Computed values

We ran DFT-LDA on a (10-10) slab of Ca₆NiAs₂ [No. 189] (13.6 Å film) and found that its near-Fermi-level density of states (DOS, window half-width ≈ 0.2 eV) is 0.506 states/eV per atom. When Sc₂SnTe₄ [No. 12] (temperature: 300) is calculated with HSE06 hybrid DFT, the fraction of the scattering of heat-carrying phonons arising from four-phonon (4ph) processes in an HSE06 Boltzmann transport calculation at 300 K is 11.1 % and the thermal-conductivity-weighted median phonon mean free path at 300 K from HSE06 BTE calculations is 12.9 nm. We ran r2SCAN+rVV10 on recoil-free γ-ray resonance absorption by antimony-121 in antimony triselenide [No. 11] and found that its average Mössbauer isomer shift (IS) referenced to InSb is -5.96 mm/s. When strontium hydroxide iodide [No. 62] is calculated with r2SCAN meta-GGA, the 1D u_rms(Sr) at 0 K is 0.049 Å, the 1D u_rms(O) at 0 K is 0.067 Å, the 1D u_rms(H) at 0 K is 0.160 Å and the 1D u_rms(I) at 0 K is 0.048 Å. When La₃AgSiS₇ [No. 173] is calculated with r2SCAN meta-GGA, the shear modulus is 34 GPa and the Young modulus is 87 GPa. We ran DFT (PBEsol) on lutetium niobate [No. 216] (remark: without LO-TO splitting) and found that its highest phonon wavenumber at q = 0 (without LO–TO splitting) is 960 cm-1. When La₃Co₂B₂N₃ [No. 139] is calculated with r2SCAN meta-GGA (remark: metallic, and in good metals electrons carry most of the heat), the bulk/shear modulus ratio is 2.17, the longitudinal wave velocity is 6.04 km/s, the speed of sound (transverse waves) is 3.23 km/s, the average sound speed v_avg is 3.60 km/s, the Debye temperature is 446 K and the κ_ph,min is 1.2 W m⁻¹ K⁻¹. We ran PET-OMAD-S (machine-learned potential) on LuTaGe4 [Amm2] and found that its minimum optical phonon frequency ω_min at the Γ point (imaginary modes negative) is 75.63 cm-1. When unstrained Ca3NiMnO6 (R-3c) is measured, the ordered moment is 2.2 μB (for Mn, neutron powder diffraction). When Ca₃NiMnO₆ [No. 167] (-3.6% biaxial strain in the (11-20) plane) is calculated with PBEsol+U (remark: not the ground state), the maximum local spin moment is 2.991 μ_B. We ran r2SCAN meta-GGA on the (010) surface of La2MoN4 [P21/c] (ending in N over La and LaN2, from the bulk band edges) and found that its surface electron affinity χ is 1.39 eV. We ran r2SCAN+rVV10 with HSE06 band edges on orthorhombic Gd₃GaO₆(110) on a monoclinic Bi₂Se₃O₁₀(100) substrate (remark: 4f levels left out) and found that its valence-band offset (film minus the substrate) is 1.90 eV. When the point defect O_P in ZnIn₂SnP₄ [No. 121] is calculated with r2SCAN with HSE06 band edges, the FWHM at 300 K of the luminescence from hole capture by a centre of charge -1 is 0.28 eV. We ran r2SCAN meta-GGA on PaPtCu [No. 194] and found that its interband ε_2 at 3 eV is 21 and its interband ε_2 at 5 eV is 11. Measurements on NiAl (Pm-3m) find a bulk modulus of 158 GPa. We ran B3LYP on B2 NiAl [Pm-3m] and found that its bulk modulus K is 158 GPa. When GeSbTeSe glass (atomic ratio Ge:Sb:Te:Se = 35:14:22:29) is calculated with r2SCAN+rVV10 (remark: a learned potential made the glass), the vibrational specific heat (harmonic, T = 500 K) is 0.263 J g⁻¹ K⁻¹ and the vibrational specific heat (harmonic, T = 600 K) is 0.264 J g⁻¹ K⁻¹. When C₂₂H₂₂N₂O₆ [No. 2] is calculated with r2SCAN+rVV10, the atomic volume is 8.9 A^3/atom.